Simulation summary

When indium aluminum nitride (InAlN2) (Pna2_1, No. 33) is calculated with HSE06, the calculated electronic band gap is 2.82 eV. In experiments on Al0.5In0.5N (alloy, wurtzite, P63mc), the optical gap is 2.56 eV (film, sputtered on sapphire, degenerate n-type 10^20-10^21 cm-3, Burstein-Moss shifted).
When Li2CdGeSe2Te2 (Fmm2) is calculated with HSE12s, the calculated minimum vertical band gap is 1.425 eV.
When zinc indium gallium sulfide (ZnInGaS4) (I-4, No. 82) (keeping the ZnInGaSe4 lattice) is calculated with r2SCAN, the static dielectric constant ε_0 is 9.6.
When Ta5In (Cmmm) is calculated with r2SCAN (remark: metallic, and in good metals electrons carry most of the heat), the bulk-to-shear modulus ratio is 2.75, the longitudinal sound velocity is 4.20 km s⁻¹, the transverse elastic wave velocity v_t is 2.08 km s⁻¹, the Debye-averaged speed of sound is 2.33 km s⁻¹, the θ_Debye is 263 K and the minimum lattice thermal conductivity is 0.67 W m⁻¹ K⁻¹.
When Li(H2SeO3)(HSeO3) (Pc, No. 7) is calculated with r2SCAN, the refractive index n_b (E ∥ b) is 1.698, the refractive index n for polarisation along θ = 78° from z, φ = 0° from x is 1.723 and the refractive index n for polarisation along θ = 12° from z, φ = 180° from x is 1.753.
We ran r2SCAN on the Fe-Co-Ni compound Fe2Co7Ni3 (Cm, No. 8) and found that its mean atomic volume is 10.9 Å³/atom.
When lithium holmium yttrium sulfide (Li4Ho3YS8) (R-3m, No. 166) is calculated with r2SCAN, the average Bader volume per Li atom is 3.9 Å^3, the average Bader volume per Ho atom is 14.8 Å^3, the average Bader volume per Y atom is 14.0 Å^3 and the average Bader volume per S atom is 31.1 Å^3.
When CuGa2AsSe2 (I-4m2, No. 119) is calculated with r2SCAN, the incompressibility is 70 GPa.
We ran r2SCAN+SOC on n-type conduction in Pt2SeS3 (C2/m, No. 12) (remark: The undoped crystal's own electrons and holes change the coefficient by 10 μV/K or more up to 10¹⁸ per cm³ at 900 K, and the second set's often at heavier doping and lower temperature too. Those values hang on the gap, and on giving electrons and holes the same relaxation time. r2SCAN usually makes a gap too narrow. HSE06 gives these bands a gap of 1.45 eV) and found that its largest ratio of power factor to scattering time at 300 K with a thermopower of at least 100 μV/K in magnitude is 21 ×10¹⁰ W/(m K² s).
When β-Zn2V2O7 (C2/m, No. 12) (sheared by +5.4% between the [010] and [100] axes) is calculated with GLLB-SC, the directionally averaged hole effective mass (harmonic mean) is 2.245 m₀.
We ran r2SCAN+rVV10 on BaIrGa (P4/nmm) and found that its Fermi-level DOS including spin-orbit effects is 0.19 per eV per atom.
We ran HSEsol on cobalt carbide (Co2C) (Pnnm, No. 58) and found that its calculated electronic band gap is 0.00 eV.
We ran r2SCAN on amorphous molybdenum-titanium-tungsten-boron (54 at.% Mo, 10 at.% Ti, 6 at.% W and 30 at.% B) (remark: a learned potential made the glass) and found that its harmonic lattice specific heat C_V at 500 K is 0.327 J/g·K and its harmonic lattice specific heat C_V at 600 K is 0.334 J/g·K.
When the V-Pd-Au compound VPd2Au5 (Pbam, No. 55) is calculated with r2SCAN, the V 3d projected DOS at the Fermi level (states/eV per V atom) is 0.89, the Pd 4d projected DOS at the Fermi level (states/eV per Pd atom) is 0.21 and the Au 5d projected DOS at the Fermi level (states/eV per Au atom) is 0.081.
When the (102) facet of platinum selenide (PtSe) (P4_2/mmc, No. 131) (terminated by a half-occupied layer of Pt over PtSe2) is calculated with r2SCAN, the azimuthally averaged tensile surface stress is 0.1 N/m.
We ran PBEsol on hafnium nitride (Hf4N) (Pm-3m, No. 221) and found that its electronic density of states near the Fermi level (within about 0.2 eV) is 0.846 states/eV per atom.
We ran WC on yttrium zinc cadmium nitride (Y6ZnCdN2) (P4/mmm, No. 123) ((1+1) SL) (remark: doubtful: it includes the strain energy of another functional's geometry) and found that its ΔH_f is -0.89 eV atom⁻¹.
We ran MS2 on δ-Er2S3 (P21/m) and found that its ΔH_f is -2.21 eV atom⁻¹.
When MnPtCl6 (C2) is calculated with r2SCAN+U+rVV10, the elastic tensor component C46 is -0.5 GPa.
We ran HSE06 on a neutral V-on-Ti antisite (site 4 of 4) in ZrTi4VN6 (P1) (36-atom cell, from the pure elements) (remark: doubtful: it includes the strain energy of another functional's geometry) and found that its formation enthalpy is 1.23 eV.
When bismuth tin telluride (Bi4SnTe7) (P-3m1, No. 164) is calculated with r2SCAN+rVV10, the incompressibility is 32 GPa.
When CsPb(CO3)F (P-6m2, No. 187) is calculated with r2SCAN, the ordinary index of refraction n_o (E ⊥ c) is 1.822 and the refractive index n_c (E ∥ c) is 1.684.
We ran r2SCAN on the Ba-Sr-Ag-Zn compound BaSrAgZn (Amm2, No. 38) and found that its magnitude of the Sr quadrupole coupling constant is 15.9 MHz, its highest nuclear quadrupole resonance frequency of strontium is 2.51 MHz, its principal component of the electric field gradient at the silver site is -6.50 ×10²¹ V/m², its η of the EFG at Ag is 0.30, its principal component of the electric field gradient at the zinc site is 3.46 ×10²¹ V/m² and its η of the EFG at Zn is 0.02.
When the Ta-Pt-Zn compound TaPt6Zn (P4/mmm, No. 123) is calculated with r2SCAN, the η of the EFG at Ta is 0.00, the principal component of the electric field gradient at the zinc site is 1.07 ×10²¹ V/m² and the η of the EFG at Zn is 0.00.
We ran r2SCAN on ZrMo2O5 (P1) and found that its mean atomic volume is 12.0 Å³/atom.
We ran r2SCAN+rVV10 on bismuth copper telluride (Bi4CuTe7) (P-3m1, No. 164) and found that its real part of the dielectric constant at a wavelength of 633 nm is 16 and its imaginary permittivity ε″ at 633 nm is 46.
We ran HSE06 on BaVO2H (P4/mmm) and found that its lowest optical-branch frequency at the BZ center (negative for an imaginary mode) is 161.0 cm-1.
We ran HSE06 on magnesium gallium arsenide (Mg2GaAs) (Cm, No. 8) and found that its calculated electronic band gap is 0.00 eV.
When Sc2MnFeIr2Al2 (P-4m2, No. 115) is calculated with PET-OMat-S (machine-learned potential), the incompressibility is 139 GPa.
We ran r2SCAN on NiS2 (Pnnm) and found that its mean atomic volume is 15.6 Å³/atom. In the lab, NiS2 (Pa-3) shows a volume of 15.24 Å³/atom (135 K, diffraction).
When C11H15N3OS (P-1, No. 2) is calculated with r2SCAN+rVV10, the electron DOS effective mass is 3.5 m₀, the effective conduction band density of states (300 K) is 1.6e+20 cm^-3, the splitting between the lowest and second-lowest conduction bands is 0.13 eV, the m_h is 5.8 m₀, the m_dh* is 4.6 m₀ and the hole effective density of states (Nv) at 300 K is 2.5e+20 cm^-3.
When calcium indium antimonide (Ca5In2Sb) (I4/mcm, No. 140) is calculated with r2SCAN, the worst-axis ρ_0λ is 45.1 ×10⁻¹⁶ Ω m² and the current spin polarization is -56 %.